Calculated properties

scheelite-type HfSiO4 [I41/a] was studied in PET-OMAD-S (machine-learned potential) (remark: without LO-TO splitting), where its ω_max(Γ) equals 876 cm^-1. When HfSiO4 (I41/amd) is measured, the highest zone-centre phonon is 1018 cm⁻¹ (Raman spectroscopy).